How well do first-principles methods describe layered LiCoO2 (R-3m)?

Lattice constant c: calculated: r2SCAN 13.94 Å; PBE+D3 13.79 Å; rev-vdW-DF2 13.89 Å; HSE06 14 Å; r2SCAN+rVV10 13.87 Å; BLYP 14.18 Å; LDA 13.54 Å; B3LYP 14.11 Å; PBEsol 13.8 Å; PBE 14.01 Å; PBE0 14 Å; optB88-vdW 13.93 Å; AM05 13.85 Å; vdW-DF3-opt2 13.86 Å | lab: 14.053 Å (layered rhombohedral, hexagonal setting, powder XRD); 14.049 Å (layered rhombohedral R-3m, powder, 300 K, hexagonal setting, X-ray diffraction); 14.045 Å (layered rhombohedral); 14.042 Å (layered R-3m, polycrystal, powder XRD Rietveld)
Young's modulus: calculated: PBE 210 GPa; r2SCAN+rVV10 263 GPa; revPBE 198 GPa; r2SCAN+U 260 GPa; BEEF-vdW 215 GPa; LDA 246.3 GPa; HSE06+D3 288 GPa; MS2 253 GPa; optB88-vdW 227 GPa; PBE0 259 GPa; optB86b-vdW 232 GPa; PBEsol 232 GPa; HSE06 258 GPa; r2SCAN 254 GPa | lab: 198 GPa (pulse-echo ultrasound); 191 GPa (nanoindentation)
Lattice thermal conductivity at 300 K: calculated: PET-OMAD-S (machine-learned potential) 28.15 W/(m K); Boltzmann equation in r2SCAN+U+rVV10 34.3 W/(m K); Boltzmann equation in r2SCAN+U 30.2 W/(m K); Boltzmann equation in PET-MAD, on a structure that the potential relaxed and DFT didn't, by the Boltzmann equation in a learned potential 23.3 W/(m K); PET-OMAD-S+D3(BJ) (machine-learned potential) 34.01 W/(m K); Boltzmann equation in the hybrid HSE06, by the Boltzmann equation in HSE06 24.94 W/(m K); Boltzmann equation in r2SCAN 29.7 W/(m K); PBEsol 28.47 W/(m K); PET-MAD-S 1.6+D3(BJ) (machine-learned potential) 26.2 W/(m K); r2SCAN 31.54 W/(m K); Boltzmann equation in the hybrid HSE06 25 W/(m K); r2SCAN+U 30 W/(m K); Slack's formula on r2SCAN+U's elastic constants 40.1 W/(m K); PET-MAD-S 1.6 (machine-learned potential) 24.26 W/(m K) | lab: 4 W/(m K) (thermal conductivity, polycrystal, 280 K, steady-state)
Heat capacity at 300 K: calculated: a learned potential, quasi-harmonic to first order, at constant pressure, on a structure that the potential relaxed and DFT didn't 70.8 J/(K mol LiCoO2); PET-OMAD, quasi-harmonic to first order, at constant pressure (on a structure that the potential relaxed and DFT didn't), by a learned potential 74.4 J/(K mol LiCoO2); PBEsol 72.84 J/(K mol LiCoO2); PET-OMAD-S (machine-learned potential) 73.48 J/(K mol LiCoO2) | lab: 71.56 J/(mol K) (heat capacity, 298.15 K, adiabatic calorimetry)
Bulk modulus: calculated: r2SCAN0 177 GPa; PET-OMAD, Reuss's bound at 300 K, on a structure that the potential relaxed and DFT didn't 136 GPa; vdW-DF2 135 GPa; PBE 147 GPa; r2SCANh, Reuss's bound, as under hydrostatic pressure 163 GPa; PBEsol 160.3 GPa; vdW-DF-cx 156 GPa; r2SCAN 164 GPa; B3LYP 158 GPa; BEEF-vdW 145 GPa; AM05 153 GPa; r2SCAN+D3 170 GPa; revPBE 138 GPa; PBE0 168 GPa | lab: 149.2 GPa; 149 GPa (powder, high-pressure X-ray diffraction); 141 GPa (layered rhombohedral (O3), powder, 300 K, high-pressure synchrotron XRD)
Shear modulus: calculated: rVV10 84 GPa; LDA 97.52 GPa; HSE06 104 GPa; PBE+D3 93.1 GPa; vdW-DF3-opt2 91.8 GPa; optB88-vdW 90.7 GPa; B3LYP 93.1 GPa; MACE-MPA-0 (machine-learned potential) 62.14 GPa; PBEsol 92.11 GPa; HSEsol 110 GPa; MACE-MPA-0+D3(BJ) (machine-learned potential) 70.76 GPa; r2SCAN 102 GPa; PBE 83 GPa; PBE0 104 GPa | lab: 80 GPa (pulse-echo ultrasound)
Entropy at 300 K: calculated: PBEsol 52.32 J/(K mol LiCoO2); PET-OMAD-S (machine-learned potential) 52.76 J/(K mol LiCoO2) | lab: 52.44 J/(mol K) (standard entropy, 298.15 K, adiabatic calorimetry)